crystal	symmetry	system	method	result	measured
CeBC3	Pbam	-	PBE	V/N 10.7 A^3/atom	-
Tb$_{2}$ZnSb$_{4}$	P$\bar{4}$m2	-	PBEsol	mean linear thermal expansion coefficient at 300 K (full QHA, PBEsol) 13.6 ppm/°C; PBEsol thermal expansion mode cancellation ratio −α$_{neg}$/α$_{pos}$ at 300 K 0.0 %	-
face-centered cubic Pd	-	at 2 GPa	PBEsol	lattice parameter along the a axis 3.862 Å; mass density 12.27 g/cm^3; avg. NN distance r$_{NN}$ 2.731 Å; shortest center-to-vertex distance in the Pd coordination polyhedron 2.731 Å; longest Pd–X distance (X = first-shell neighbor) 2.731 Å; relative change in volume ΔV/V$_{0}$ -0.950 %	Pd (cubic, Fm-3m) at ambient pressure: density = 12 g/cm³ (293 K); Pd (fcc, Fm-3m) at ambient pressure: a = 3.891 Å (powder, 298 K, X-ray diffraction)
Ga$_{3}$AlO$_{6}$	R3	-	HSE06	calculated E$_{g}$ 5.30 eV	Al0.5Ga1.5O3 (alloy, monoclinic beta, C2/m): band gap = 5.15 eV (film, XPS energy loss onset)
Hf$_{3}$MoAl$_{2}$N$_{2}$	P3m1	-	PBEsol	electronic DOS in a window of about ±0.2 eV centered on the Fermi energy 0.333 states/eV per atom	-
IrS$_{2}$	Fd$\bar{3}$m	-	r²SCAN	net magnetic moment μ 0.00 μB per atom	-
TiTaRu$_{2}$	P4/mmm	(110) slab, 8.7 Å film	rVV10	vacuum work function 4.82 eV	-
Ta$_{3}$Ru$_{2}$Ga	P4/mmm	-	MACE-MPA-0 (machine-learned potential)	lowest zone-center optical phonon frequency (negative if imaginary) 61.50 cm^-1	-